Computed values

| crystal | symmetry | case | theory | remark | result | lab value |
|---|---|---|---|---|---|---|
| triclinic BaFeN3 | P-1 | - | HISS | - | highest spin moment of any atom 0.946 μB | - |
| rhombohedral CaSb2VO6 | R3 | - | PBE+U | - | highest spin moment of any atom 1.020 μB | - |
| trigonal Na2IrF6 | P-31m | 2.5 GPa | r²SCAN+rVV10 | - | highest spin moment of any atom 0.601 μB | - |
| tetragonal MnPd14Ag | P4/mmm | neutral B in an interstitial position (B(i)), 32 atoms/cell | HISS | - | highest spin moment of any atom 4.502 μB | - |
| orthorhombic UWB4 | Cmmm | - | BLYP | doubtful | highest spin moment of any atom 0.807 μB | - |
| trigonal MnPbTeO6(11-20) slab | P312 | t_film = 10.2 Å | GGA-PBEsol | not the ground state | highest spin moment of any atom 2.449 μB | - |
| TiCr2Te2S4 | Cm | - | HISS | - | highest spin moment of any atom 3.060 μB | - |
| orthorhombic AgCoCl3 | Cmc2_1 | 2D sheet, 2L | GGA-PBEsol | not the ground state | highest spin moment of any atom 2.384 μB | - |
| rhombohedral NiF3(11-20) slab | R-3 | t_film = 7.2 Å | r²SCAN | - | highest spin moment of any atom 0.946 μB | - |
| AuCu3-type NpGa3 | - | - | GGA-PBEsol | - | highest spin moment of any atom 3.483 μB | ordered moment 1.5 μB (for Np, Mössbauer spectroscopy) |
| BiCrF6 | R-3 | - | TM | - | highest spin moment of any atom 2.790 μB | - |
| TiMnIrGe | F-43m | (110) surface, 6.3 Å film | HSE | - | highest spin moment of any atom 4.118 μB | - |
| tetragonal LaEr2In | P4/mmm | - | r²SCAN+SOC | - | highest spin moment of any atom 2.745 μB; largest magnitude of the atomic orbital moment μ_L 1.055 μB | - |
| rhombohedral Sr4IrO6 | R-3c | - | vdW-DF2 | - | highest spin moment of any atom 0.560 μB | - |
| trigonal V2Pt3S4Se6 | P3m1 | under biaxial strain of +0.75% in the (0001) plane | HSE06+D3(BJ) | - | highest spin moment of any atom 1.391 μB | - |
| TiNb2MoO6 | R3 | on the lattice of TiV2MoO6 | HSE | - | highest spin moment of any atom 0.884 μB | - |